Simulation summary

rock-salt GaTe [Fm-3m, no. 225] was studied in DFT-PBEsol, where its cell volume per atom equals 24.4 A^3/atom. In the lab, GaTe (C2/m) shows a volume of 29.94 Å³/atom (diffraction).
Within r²SCAN+rVV10, the Fm-3m Au (111)/P4$_{2}$/mnm MgH$_{2}$ (101) interface is found to have a d$_{min}$ (film–substrate) of 1.69 Å and an interface dipole barrier of 1.44 eV.
Within r²SCAN + SOC, C$_{10}$H$_{10}$N$_{6}$O [C2/c, no. 15] is found to have a hole-band spin splitting of 0.00 meV, a spin-splitting parameter α of the valence band of 0.00 eV Å, a CB spin splitting of 0.00 meV and a conduction-band spin-splitting coefficient α of 0.00 eV Å.
Ba$_{6}$IrPt$_{2}$ [R-3, no. 148] was studied in DFT-r2SCAN, where its electron population outside the atomic regions per formula unit equals 0.09.
Cl on O's site in MgTa2O6 [P42/mnm] (site 4f at 0.31 0.31 0, in the growth that favours it most) was studied in r²SCAN with HSE06 band edges (remark: further charges may be stable), where its formation energy (charge +1, Fermi level at VBM) equals -1.73 eV and its formation energy (charge -1, Fermi level at VBM) equals 7.00 eV.
the Hf$_{2}$Hg (101) surface [I4/mmm, no. 139] (outermost layer Hf, subsurface Hg) was studied in DFT-r2SCAN, where its outward relaxation of surface Hf atoms relative to the slab center equals -0.28 Å.
BiNi2SnO6 [R3] was studied in r²SCAN+U shifted to the HSE06 gap, where its static index of refraction (electronic only) equals 2.65, its ε$_{∞}$ equals 7.04, its optical constant n at 589 nm equals 2.61, its zero-frequency electronic birefringence Δn(0) equals 0.142, its birefringence at 589 nm equals 0.726 and its lowest photon energy with direct absorption coefficient α$_{dir}$ ≥ 1 μm⁻¹ equals 1.16 eV.
Within DFT-r2SCAN, V$_{2}$GaAl$_{2}$ [C2/c, no. 15] (remark: metallic, and in good metals electrons carry most of the heat) is found to have a bulk modulus divided by modulus of rigidity of 1.96, a v$_{l}$ of 6.04 km/s, a v$_{t}$ of 3.33 km/s, a mean sound velocity v$_{m}$ of 3.71 km/s, a Debye temperature (Θ$_{D}$) of 451 K and a minimal lattice thermal conductivity (k$_{min}$) of 1.2 W/m·K.
the Pm-3m CoAl (110)/R-3m CaGa$_{2}$As$_{2}$ (11-20) interface was studied in r²SCAN+rVV10 (remark: this method failed a lab check: work of separation), where its interface separation energy equals 2.01 J/m^2.
W2Ru5ZnB2 [P4/mbm] was studied in DFT-r2SCAN, where its electric field gradient V$_{zz}$ at B equals 0.37 ×10²¹ V/m², its quadrupole asymmetry parameter for boron equals 0.56, its magnitude of C$_{Q}$(B) equals 0.367 MHz and its max. NQR freq. (B) equals 0.193 MHz.
Within DFT-r2SCAN, Sr$_{2}$Ca$_{2}$P$_{2}$O [I4/mmm, no. 139] (absolute temperature 300 K) is found to have a heat-carrier mean free path (median) of 44 nm, a κ-weighted median phonon speed of 3.3 km/s and a median lifetime of the phonons responsible for heat conduction of 11 ps.
AlNbO4 [Cmmm] (+1% biaxial strain in the (100) plane) was studied in DFT (LDA), where its computed band-gap energy equals 1.53 eV.
Within DFT-r2SCAN, CuZn$_{2}$AlSe$_{4}$ [I-42m, no. 121] (absolute temperature 300 K) is found to have a 50% quantile of the κ$_{L}$-weighted phonon frequency distribution for a 100 nm grain size of 51 1/cm and a 90% quantile of the κ$_{L}$-weighted phonon frequency distribution for a 100 nm grain size of 110 1/cm.
Within DFT-r2SCAN, Ba$_{2}$CuF$_{6}$ [Cmce, no. 64] (absolute temperature 300 K) is found to have a lattice thermal conductivity along the a axis within a single 100 nm grain of 0.70 W/m·K, a lattice contribution to the thermal conductivity along b within one grain of size 100 nm of 1.1 W/m·K and a κ$_{L}$ along c in a single 100 nm grain of 0.95 W/m·K.
TlCoMnSe3 [P21/m] was studied in DFT-r2SCAN, where its formation enthalpy equals -0.53 eV atom⁻¹.
YFeCuGe$_{2}$ [P2$_{1}$/m, no. 11] was studied in DFT-PBEsol, where its modulus of rigidity equals 61 GPa and its E-modulus equals 157 GPa.
HfBeB [P-6m2] was studied in DFT-r2SCAN, where its imaginary dielectric function ε$_{2}$ (interband only) at 0.5 eV equals 3.1, its imaginary dielectric function ε$_{2}$ (interband only) at 0.75 eV equals 9.5, its imaginary dielectric function ε$_{2}$ (interband only) at 1 eV equals 16, its imaginary dielectric function ε$_{2}$ (interband only) at 1.25 eV equals 19, its imaginary dielectric function ε$_{2}$ (interband only) at 1.5 eV equals 18 and its imaginary dielectric function ε$_{2}$ (interband only) at 2 eV equals 12.
Within r²SCAN+rVV10 with HSE06 band edges, the point defect $\mathrm{Sb_{Se}}$ in CsGaSe$_{3}$ [P2$_{1}$/c, no. 14] (4e (0.05, 0.68, 0.86)) (remark: further charges may be stable) is found to have an emission linewidth at 300 K for electron capture by the 0 charge state of 0.55 eV.
Within DFT-r2SCAN, ErCo2B2 [I4/mmm] is found to have a C11 of 367 GPa, a C12 of 108 GPa, a C13 of 78.4 GPa, a C33 of 210 GPa, a C44 of 112 GPa and a C66 of 172 GPa.
Cd3SbBr3 [Pm] was studied in MS-PBEl, where its conduction-band effective mass equals 0.17 m_e.
Within DFT-r2SCAN, Sr$_{2}$Zn$_{3}$In [Cm, no. 8] is found to have a plasma frequency of 3.50 eV, a square root of the mean-square Fermi velocity of 5.15 ×10⁵ m/s, a ρ$_{0}$ × λ of 23.7 ×10⁻¹⁶ Ω m², a min. plasma freq. of 2.64 eV, a highest plasma frequency ω$_{p}$ in any direction of 4.11 eV and a ρ × λ (best axis) of 17.5 ×10⁻¹⁶ Ω m².
Within PET-MAD-S 1.6 (machine-learned potential), Cs$_{3}$TaO$_{2}$S$_{2}$ [Imm2, no. 44] (remark: doubtful: it relaxed to a cell whose proportions differ from the given one's by over 8%) is found to have a cell volume per atom of 33.9 A^3/atom.
Er$_{2}$Ru$_{2}$O$_{7}$ [Fd-3m, no. 227] was studied in DFT-r2SCAN, where its average Bader volume per Er atom equals 12.2 Å³, its average Bader volume per Ru atom equals 11.1 Å³ and its average Bader volume per O atom equals 11.6 Å³.
La3Ni3Si [C2/m] was studied in DFT-r2SCAN, where its resistivity × MFP, worst axis equals 40.6 ×10⁻¹⁶ Ω m².
Within DFT-r2SCAN, the dilute limit of Ba doping in W [Pm-3n, no. 223] (remark: it replaces W) is found to have a dissolution energy from the elemental solute of 8.14 eV and a change in volume on solute incorporation of 9.3 Å³ per solute atom.
Within r²SCAN+rVV10, Sn(SH)I [C2/m, no. 12] is found to have a distance to the convex hull of 33 meV atom⁻¹, a cohesive energy of 2.95 eV atom⁻¹, a theoretical density of 4.56 g/cm^3 and a ΔH$_{f}$ (incl. SOC) of -0.357 eV atom⁻¹.
CuPd2S4 [Fd-3m] was studied in DFT-r2SCAN, where its formation enthalpy equals -0.32 eV atom⁻¹.
Within SCAN+rVV10, Sc2N [R-3m] is found to have a DOS within ~0.2 eV of E$_{F}$ of 0.744 states/eV per atom.
amorphous (SiO$_{2}$)$_{0.69}$(CaO)$_{0.25}$(ZrO$_{2}$)$_{0.06}$ was studied in r²SCAN with HSE06's shift (remark: a learned potential made the glass), where its computed E$_{g}$ (Tauc) equals 5.921 eV and its index of refraction (n) for 633 nm light equals 1.597.
Within r²SCAN+rVV10, the point defect $\mathrm{V_{S}}^{0}$ in ordered W$_{0.5}$Mo$_{0.5}$S$_{2}$ [P-6m2, no. 187] (Wyckoff site 2g, x = 0, y = 0, z = 0.38, sulfur-rich environment) is found to have an unrelaxed defect formation energy of 3.27 eV and a ΔM$_{tot}$ of 0.0 μB.
Within PET-OMat-S (machine-learned potential), Cu2HgPbS4 [I-42m] (-1% biaxial strain in the (001) plane) is found to have a lowest optical phonon frequency at Γ (imaginary shown as negative) of 48.57 1/cm.
Within DFT-HSE06, scheelite LuVO$_{4}$ is found to have a cell volume per atom of 11.4 A^3/atom. Measurements on LuVO4 (I41/amd) find a volume of 12.80 Å³/atom (298 K, diffraction).